| compound | space group | case | functional | remark | result | experiment |
|---|---|---|---|---|---|---|
| wurtzite CdSe | P63mc | - | vdW-DF-C09 | - | volume per atom 28.5 Å^3/atom | volume 28.05 Å³/atom (diffraction) |
| SrMnP2 | Cmme, No. 67 | - | r2SCAN | - | crystallographic density Dx 3.88 g/cm^3; signed distance to the hull of all other phases (positive above) 93 meV per atom; crystal binding energy relative to isolated atoms 3.84 eV per atom | - |
| Heusler Ru2TaGa | - | - | PBE | - | crystallographic density Dx 12.66 g/cm^3; signed distance to the hull of all other phases (positive above) -250 meV per atom; crystal binding energy relative to isolated atoms 6.62 eV per atom; Fermi-level density of states 0.04 per eV per atom | - |
| PdNi3Si4 | Pm, No. 6 | -2% [001] uniaxial strain | PBEsol | - | volume per atom 12.4 Å^3/atom | - |
| PtSnSe | Pca21, No. 29 | - | r2SCAN+rVV10 | - | calculated energy band gap 0.47 eV | - |
| LiAlSi2O6 | Ibam, No. 72 | - | r2SCAN | - | signed distance to the hull of all other phases (positive above) 6 meV per atom | - |
| BiVO4 | Cc | - | PBE | - | volume per atom 16.6 Å^3/atom | BiVO4 (Pbcn): volume 13.46 Å³/atom (diffraction) |
| WVSi4 | P4/mmm | - | PBEsol | without LO-TO splitting | top zone-centre optical mode 435 cm^-1 | - |
| MgCdHgS3 | P3m1 | - | PET-OMAD-S (machine-learned potential) | - | C44 13.71 GPa; Poisson's ratio νH in the Hill approximation 0.376; speed of sound (longitudinal, polycrystalline) 3.976 km s⁻¹; transverse elastic wave velocity in the polycrystal 1.771 km s⁻¹; θD from elastic constants 205.8 K | - |
| LiCuZr2S4 | P2/m, No. 10 | - | r2SCAN | - | volume per atom 17.1 Å^3/atom | - |
| Nb3CP | Cmcm | - | r2SCAN | - | crystallographic density Dx 7.58 g/cm^3; signed distance to the hull of all other phases (positive above) 12 meV per atom; crystal binding energy relative to isolated atoms 6.89 eV per atom; Fermi-level density of states 0.54 per eV per atom | - |
| TlBi2 | P63/mmc, No. 194 | - | r2SCAN | - | crystallographic density Dx 9.79 g/cm^3; signed distance to the hull of all other phases (positive above) 90 meV per atom; crystal binding energy relative to isolated atoms 2.14 eV per atom; Fermi-level density of states 0.49 per eV per atom | - |
| δ-Al3Ni2 | - | +2% [0001] uniaxial strain | WC | - | density of states N(E) averaged over approximately EF ± 0.2 eV 0.260 states/eV per atom | - |
| Heusler ScCu2In | - | (110) surface plane, d_slab = 4.5 Å | r2SCAN | - | work function 4.11 eV | - |
| zinc-blende boron monoarsenide | - | at p = 5 GPa | GFN1-xTB (tight binding) | - | volume per atom 12.7 Å^3/atom | BAs (F-43m) at ambient pressure: volume 13.63 Å³/atom (diffraction) |
| Na2CuN | C2/c, No. 15 | - | HSE06 | - | calculated min. direct gap 1.36 eV; crystallographic density Dx 3.37 g/cm^3 | - |
| Li2Si6O13 | C2 | - | r2SCAN+rVV10 | - | crystallographic density Dx 2.30 g/cm^3; signed distance to the hull of all other phases (positive above) 41 meV per atom; crystal binding energy relative to isolated atoms 6.23 eV per atom | - |
| LiMg2Sn2 | I4/mmm, No. 139 | - | r2SCAN | - | crystallographic density Dx 4.23 g/cm^3; crystal binding energy relative to isolated atoms 2.46 eV per atom; Fermi-level density of states 0.285 per eV per atom | - |
| Na2Te | Fm-3m | - | PBEsol | - | harmonic mean of the directional hole effective masses 0.618 mₑ; isotropic shear modulus μ (Hill approximation) 11.32 GPa; Hill Young's modulus EH 28.60 GPa; C11 34.20 GPa; C12 13.09 GPa | - |
| Sr2BeSi2O7 | P-421m, No. 113 | - | r2SCAN, at 300 K with vibrations | - | V(300 K) from r2SCAN with phonon contributions 12.66 Å^3/atom | - |
| Sc2OsPt | Fm-3m | - | r2SCAN | - | plasma energy ħω_p (r2SCAN) 3.50 eV; phonon contribution to the resistivity at 77 K (Ziman formula, r2SCAN meta-GGA) 0.72 uOhm cm; phonon-limited temperature coefficient of resistivity α (r2SCAN, 300 K) 0.372 % per K; Drude mean free time of electrons at 300 K from the r2SCAN functional 83.2 fs; resistivity ratio of the least conductive to the most conductive direction at the r2SCAN level 1; minimum over directions of the r2SCAN phonon-limited resistivity ρ at 300 K 4.80 uOhm cm | - |
| Mn4Cu3As4 | I-42m, No. 121 | - | r2SCAN | - | crystallographic density Dx 6.78 g/cm^3; crystal binding energy relative to isolated atoms 3.58 eV per atom; Fermi-level density of states 0.166 per eV per atom | - |
| CdZnCl4 | P2/m | sheet, 2 layers | PET-OMat-S+D3(BJ) (machine-learned potential) | - | cleavage energy Ecl 0.20 J m-2 | - |
| magnesium tetraphosphide (MgP4) | P21/c, No. 14 | - | evGW0 | - | calculated energy band gap 1.55 eV | - |
| Bi2ICl | C2/m, No. 12 | - | r2SCAN+D3 | - | crystallographic density Dx 6.55 g/cm^3 | - |
| AlMoC2 | P-6m2, No. 187 | - | PBEsol | - | formation enthalpy 0.20 eV per atom | - |
| WC-type zirconium monotelluride | - | - | r2SCAN | - | crystallographic density Dx 7.49 g/cm^3; signed distance to the hull of all other phases (positive above) -25 meV per atom; crystal binding energy relative to isolated atoms 5.02 eV per atom; Fermi-level density of states 0.12 per eV per atom | - |
| TiTaRe2 | P4mm | - | PET-OMat-S (machine-learned potential) | - | formation enthalpy -0.22 eV per atom | - |
| perovskite strontium tin oxide | Pnma, No. 62 | - | an optimally tuned hybrid with spin-orbit coupling | - | calculated energy band gap 4.27 eV | band gap 3.9 eV (powder, 295 K, UV-Vis-NIR reflectance) |
| vanadium dioxide fluoride (VO2F) | Cc, No. 9 | - | r2SCAN | - | maximum thickness-mode coupling k_t² for longitudinal bulk acoustic waves 53.0 %; maximum longitudinal piezoelectric coefficient d33 53.3 pC/N; highest longitudinal piezoelectric stress constant 2.16 C/m²; largest g33 over all crystal orientations 305.4 mV m/N; piezoelectric d coefficient for hydrostatic loading 41.8 pC/N; largest shear component of the piezoelectric tensor dij 77.9 pC/N | - |
| K2ZrSiO5 | Pnma | - | r2SCAN | - | formation enthalpy -3.00 eV per atom | - |
| Mo2Se3S | P3m1, No. 156 | - | r2SCAN | - | optical dielectric constant 12.70 | - |